monoclinic ZrO2, Mg substituting for Zr paired with Hf substituting for Zr / HSE06 (remark: the host may rearrange around Hf_Zr–Mg_Zr(+1); shallow levels aren't counted) / upper limit of the stable charge-state range 1 e
Fe6Ga2B [P-62m] / r2SCAN / calculated E_gap 0.00 eV
cubic AlSb, Br substituting for Sb, 1 in every 16 substituted / LDA (remark: doubtful: it includes the strain energy of another functional's geometry) / ΔE_sub 1.28 eV
MoRu2Si [P4/mmm] / HSE06 / density of states within about 0.4 eV of the Fermi energy 0.418 states/eV per atom
YCuS2 [P212121] / r2SCAN / average Y Bader charge 2.00 e / average Cu Bader charge 0.50 e / average S Bader charge -1.25 e
LaNiGa [Pnma] / r2SCAN / optical reflectivity R at 450 nm 54 % / optical reflectivity R at 550 nm 54 % / optical reflectivity R at 633 nm 53 % / optical reflectivity R at 650 nm 53 %
NaInSe2 [P-3m1] / HSE06 / mean atomic volume 24.2 Å3/atom [lab value: NaInSe2 (R-3m): volume = 23.79 Å³/atom (diffraction)]
Ca2InGaO5 [Cmc2_1] / r2SCAN (remark: signs depend on the cell's orientation) / ionic contribution to the electro-optic coefficient r23 1.07 pm/V / ionic contribution to the electro-optic coefficient r42 1.05 pm/V / ionic contribution to the electro-optic coefficient r51 -0.40 pm/V / ionic contribution to the electro-optic coefficient r13 -0.32 pm/V / ionic contribution to the electro-optic coefficient r33 -0.23 pm/V
anatase-type TaON / r2SCAN+rVV10 / mass per unit volume 8.99 g/cm3 / energy above the convex hull of competing phases 106 meV/atom / atomization energy per atom 7.47 eV atom⁻¹
RbSrAs [P4/nmm] / r2SCAN+rVV10 / V_zz at the Rb nucleus -2.36 ×10²¹ V/m² / η_Q(Rb) 0.00 / magnitude of C_Q(Rb) 7.60 MHz / highest zero-field quadrupole resonance frequency of the Rb nuclei 3.80 MHz / V_zz at the Sr nucleus 4.08 ×10²¹ V/m² / η_Q(Sr) 0.00
monoclinic HfO2 [P2_1/c], Ti substituting for Hf paired with Si substituting for Hf / HSE06 / E(+1/0) - E_VBM 0.81 eV / E_CBM - E(+1/0) 4.87 eV / E(0/-1) - E_VBM 3.67 eV / E_CBM - E(0/-1) 2.01 eV / E(-1/-2) - E_VBM 4.89 eV / E_CBM - E(-1/-2) 0.80 eV
CsLu(SeO4)2 [P-3] / HSE06 / calculated E_gap 6.19 eV
alpha-Al2O3 [R-3c], C on O's site / r2SCAN with HSE06 band edges (remark: further charges may be stable) / ZPL position for electron capture by a center of charge 0 4.50 eV / Franck–Condon shift for electron capture at charge 0 1.35 eV / ⟨ħω⟩ (e⁻ capture, initial q = 0) 78 meV / Huang–Rhys factor (lower bound) for electron capture in the 0 charge state 17.2 / peak emission energy E_em for electron capture at charge 0 (if radiative) 3.15 eV
NbW3Mo6 [Amm2] / PET-OMat-S (machine-learned potential) / Hill shear modulus 118.2 GPa / E_VRH 307.3 GPa / max. Γ phonon freq. (computed cell) 258.6 cm^-1 / enthalpy of mixing ΔH_mix from the I4/mmm end members W2Mo3 and Nb2Mo3 -12.84 meV/atom / ν (Hill average) 0.300 / longitudinal sound velocity v_l (polycrystalline) 5.739 km s⁻¹
C12H9ClMnN8 [P-1] / r2SCAN+rVV10 shifted to the HSE06 gap / n(0) 1.92 / optical permittivity ε_opt 3.69 / index of refraction at 589 nm 2.02 / birefringence in the long-wavelength limit 0.520 / double refraction for 589 nm light 0.642 / photon energy hν at the 1 per micron onset of direct absorption 2.33 eV
Cs2PtS2 [Immm] / HSE06 / calculated E_gap 2.34 eV